Calculated properties

tetragonal Ge₂LaNiPd [I4̄m2] / r²SCAN / wavelength of the reflectance dip 660 nm / reflectance at the local minimum of the reflection spectrum 38 %
hexagonal BeSTe₂Zn₂ [P6₃mc], biaxially strained by +1.5% in the (112̄0) plane / r²SCAN / minimum optical phonon frequency ω_min at the Γ point (imaginary modes negative) 30.80 cm-1
thortveitite-type O₇P₂Zn₂(111̄) surface, terminated by half a plane of O, with half a plane of O and P beneath, from the bulk band edges / HSE / surface ionisation energy 10.1 eV
hexagonal AuSnY [P6₃mc] / DFT-LDA / V/N 22 Å3/atom [expt.: volume 22.87 Å³/atom (diffraction)]
orthorhombic Be₂CdSe₃ [Fdd2], fluorine at the selenium position, on the 16b lattice site at 0.03, 0.42, 0.62 / HSE (remark: further charges may be stable) / transition level ε(+1/-1) measured from the VBM 1.89 eV / transition level ε(+1/-1) measured down from the CBM 1.45 eV
black phosphorus (P), holes / r2SCAN + spin-orbit coupling (remark: The undoped crystal's own electrons and holes change the coefficient by 10 μV/K or more up to 10¹⁹ per cm³ at 300 K, up to 10¹⁹ at 600 K and up to 10²⁰ at 900 K, and the second set's often at heavier doping and lower temperature too. Those values, of which some even have their sign reversed, hang on the gap, and on giving electrons and holes the same relaxation time. r2SCAN can close a real gap. HSE06 gives these bands a gap of 0.41 eV) / maximum S²σ/τ at 300 K 2.1 ×10¹⁰ W/(m K² s) / maximum S²σ/τ at 600 K 5.9 ×10¹⁰ W/(m K² s) / maximum S²σ/τ at 900 K 12 ×10¹⁰ W/(m K² s)
amorphous Sn61Ge25In14 oxide / r2SCAN+rVV10 (remark: a learned potential made the glass) / κ_min (Cahill-Pohl, 300 K) 0.96 W/(m K) / Cahill minimum lattice thermal conductivity κ_min at high temperature 1.1 W/(m K) / speed of sound (longitudinal) 5.14 km s⁻¹ / shear-wave velocity VS 2.67 km s⁻¹
Ba3Al5 [P63/mmc] / r²SCAN / 5p-projected electron count per Ba site in the occupied bands 5.9 / mean energy of the filled barium 5p states measured from the Fermi level -13.95 eV / 3p-projected electron count per Al site in the occupied bands 2.6 / mean energy of the filled aluminum 3p states measured from the Fermi level -2.08 eV